Simulation summary

Calculations on Cu$_{2}$AuVSe$_{4}$ [#164] with DFT (r2SCAN) yield an average volume per atom of 21.2 Å^3/atom.
Calculations on La3Fe6Si2Ge [C2/m] with DFT (r2SCAN) yield a computed band gap of 0.00 eV.
With r2SCAN+rVV10, we obtain for NaTbSe$_{2}$ [#166] a CBM effective mass of 0.49 m0.
Calculations on the MnGeO$_{4}$ (010) surface [#65] (O-terminated, with MnGeO$_{2}$ beneath, from the bulk band edges) with hybrid DFT (HSE06) yield a surface ionization potential (IP) of 8.89 eV.
With SevenNet-0 (machine-learned potential), we obtain for the neutral point defect Ge$_{Si}$ (site 3 of 4) in Si$_{2}$CGe [#26] (32-atom simulation cell, with respect to the elemental phases) (remark: doubtful: it relaxed to a cell whose proportions differ from the given one's by over 8%) a formation energy of 0.46 eV.
With hybrid DFT (HSE06), we obtain for Ba$_{2}$CuZnO$_{2}$Se$_{2}$ [#156] a max abs(m) in Cu atomic spheres of 0.59 μB and a max abs(m) in O atomic spheres of 0.17 μB.
With r2SCAN+SOC, we obtain for AgCrSe2 [R-3m] an anisotropy constant K of -0.090 MJ/m³ and a magnetocrystalline anisotropy energy of -0.045 meV per magnetic atom.
With r2SCAN+SOC, we obtain for KSe$_{3}$ [#5] (remark: The undoped crystal's own electrons and holes change the coefficient by 10 μV/K or more up to 10¹⁸ per cm³ at 600 K and up to 10¹⁹ at 900 K, and the second set's often at heavier doping and lower temperature too. Those values, of which some even have their sign reversed, hang on the gap, and on giving electrons and holes the same relaxation time. r2SCAN usually makes a gap too narrow. HSE06 gives these bands a gap of 1.12 eV) a smallest eigenvalue of the σ/τ tensor at zero doping and 300 K of 4.5e-06 ×10¹⁸ per Ω m s, a smallest eigenvalue of the σ/τ tensor at zero doping and 600 K of 0.0069 ×10¹⁸ per Ω m s and a smallest eigenvalue of the σ/τ tensor at zero doping and 900 K of 0.10 ×10¹⁸ per Ω m s.
With hybrid DFT (HSE06), we obtain for Li3CeZr2S6 [C2/m] a computed band gap of 0.00 eV.
Calculations on ordered Ba$_{0.75}$Sr$_{0.25}$Mg [#229] with DFT (r2SCAN) yield an average volume per atom of 40.7 Å^3/atom.
With hybrid DFT (HSE06), we obtain for AuInSe$_{2}$ [#84] a computed smallest direct band-gap energy E$_{g}$,dir of 3.37 eV, a computed electronic band gap E$_{g}$ with SOC included of 2.92 eV and a computed smallest direct gap including spin–orbit coupling (SOC) of 3.31 eV.
With SevenNet-0 (machine-learned potential), we obtain for CuCNSe [P63mc] an average volume per atom of 19.8 Å^3/atom.
Calculations on La$_{2}$MgPt$_{4}$Sn$_{3}$ [#115] with DFT (r2SCAN) yield a mass per unit volume of 10.6 g/cc.
With DFT (r2SCAN), we obtain for FeSe$_{2}$ [#205] a nearest-neighbour bond length d(Fe–Se) of 2.40 angstrom.
With r2SCAN+rVV10, we obtain for RaHfS$_{3}$ [#221] a band gap pressure coefficient of -19.3 meV/GPa, a computed V(dE_g/dV) of 1.61 eV, a computed volume deformation potential of the minimum direct band gap of 2.50 eV and a bulk modulus B of 83.4 GPa.
Calculations on Pd8Pt2Te [C2/m] with DFT (r2SCAN) (remark: metallic, and in good metals electrons carry most of the heat) yield a B/G of 4.71, a speed of sound (longitudinal) of 4.23 km s⁻¹, a speed of sound (transverse waves) of 1.72 km s⁻¹, a Debye sound velocity v$_{D}$ of 1.95 km s⁻¹, a Debye temperature of 232 K and a κ$_{min}$ of 0.69 W/m·K.
With r2SCAN+rVV10, we obtain for YO [#164] a per-atom electron population of the occupied Y(4d) states of 1.4, a DOS-weighted average of E − E$_{VBM}$ over occupied Y 4d states of -3.79 eV, a per-atom electron population of the occupied O(2p) states of 4.9 and a DOS-weighted average of E − E$_{VBM}$ over occupied O 2p states of -5.31 eV.
With r2SCAN+rVV10, we obtain for Na$_{3}$LuI$_{6}$ [#5] a mean Bader effective charge Q$_{B}$ of Na of 0.86 e, a mean Bader effective charge Q$_{B}$ of Lu of 1.94 e and a mean Bader effective charge Q$_{B}$ of I of -0.76 e.
Calculations on hole transport in InAl$_{2}$N$_{3}$ [#36] with HSE06+SOC yield a Seebeck coefficient (1e+18 cm⁻³ doping, 900 K) of 848 μV/K, a Seebeck coefficient (1e+19 cm⁻³ doping, 900 K) of 649 μV/K, a Seebeck coefficient (1e+20 cm⁻³ doping, 900 K) of 452 μV/K and a Seebeck coefficient (1e+21 cm⁻³ doping, 900 K) of 257 μV/K.
Calculations on YScAu$_{2}$ [#123] with DFT (r2SCAN) yield an yttrium electric field gradient (V$_{zz}$) of -3.16 ×10²¹ V/m², an EFG asymmetry (Y) of 0.00, a scandium electric field gradient (V$_{zz}$) of 0.96 ×10²¹ V/m², an EFG asymmetry (Sc) of 0.00, a magnitude of the Sc quadrupole coupling constant of 5.13 MHz and a max. NQR freq. (Sc) of 1.10 MHz.
With DFT (r2SCAN), we obtain for ZrPd$_{4}$Au$_{4}$ [#139] a computed band gap of 0.00 eV.
With r2SCAN+rVV10, we obtain for MnTi$_{2}$Te$_{6}$ [#164] a mean Mn Bader volume of 12.0 Å^3, a mean Ti Bader volume of 11.0 Å^3 and a mean Te Bader volume of 35.2 Å^3.
Calculations on Ba$_{2}$Ni$_{2}$In$_{3}$ [#12] with DFT (r2SCAN) yield a resistivity × MFP, worst axis of 30.1 ×10⁻¹⁶ Ω m².
Calculations on Se$_{2}$F [#1] (T = 300 K) with r2SCAN+rVV10 yield a median speed of heat-carrying phonons along the highest-κ direction of 1.3 km s⁻¹ and a median lifetime of the phonons responsible for heat conduction along the easiest heat-flow direction of 2.6 ps.
Calculations on Sc$_{2}$ZnGeN$_{4}$ [#82] ((110) in-plane biaxial strain of +0.8%) with HISS yield a computed band gap of 4.53 eV.
With DFT (r2SCAN), we obtain for PoO2 [Pbca] a computed band gap of 2.85 eV.
With vdW-DF, we obtain for Mg$_{3}$Ni$_{2}$PdGa$_{3}$ [#174] an average DOS within approximately ±0.2 eV of the Fermi level of 0.432 states/eV per atom.
Calculations on CaAcAl$_{3}$O$_{7}$ [#4] with DFT (r2SCAN) yield an elastic constant C$_{44}$ of 74.9 GPa, an elastic constant C$_{55}$ of 46.4 GPa, an elastic constant C$_{66}$ of 42.9 GPa, an elastic constant C$_{15}$ of -1.0 GPa, an elastic constant C$_{25}$ of 5.4 GPa and an elastic constant C$_{35}$ of -4.7 GPa.
Calculations on ZnCr$_{2}$O$_{7}$ [#4] with DFT (r2SCAN) yield a powder SHG coefficient of 1.41 pm/V, a maximum SHG coefficient d for parallel pump and harmonic polarizations of 3.08 pm/V and a Miller coefficient of 0.112 pm/V.
With DFT (r2SCAN), we obtain for the Ir$_{3}$Si$_{4}$ (210) surface [#62] a surface energy σ of 1.52 J m-2.
Calculations on alpha-LiBO$_{2}$ with MS2 yield an average volume per atom of 9.2 Å^3/atom. Measurements on LiBO2 (P21/c) find a volume of 9.26 Å³/atom (diffraction).
Calculations on Tl2Cu(SeO3)2 [C2/m] with r2SCAN+rVV10 yield an electron m* (∥ b) of 3.7 m0 and an electron effective mass m$_{e}$* at 16° from the (001) normal of 18 m0.